| Crystal | Space group | Method | Energy above hull [meV/atom] | Cohesive energy [eV/atom] | States at Fermi level [per eV per atom] | Unenhanced Sommerfeld coefficient [mJ/(mol K²)] | Density [g/cm³] | Formation energy with spin-orbit coupling [eV/atom] | experiment |
|---|---|---|---|---|---|---|---|---|---|
| rhombohedral Sn2Au | R-3m, #166 | r2SCAN meta-GGA | 60 | 3.35 | 0.42 | 2.94 | 9.57 | -0.044 | Sn2Au (Pbca): density = 10.168 g/cm³ (296.9 K, specific gravity of alloy at this composition), formation enthalpy = -42.5 kJ/mol (by solution calorimetry) |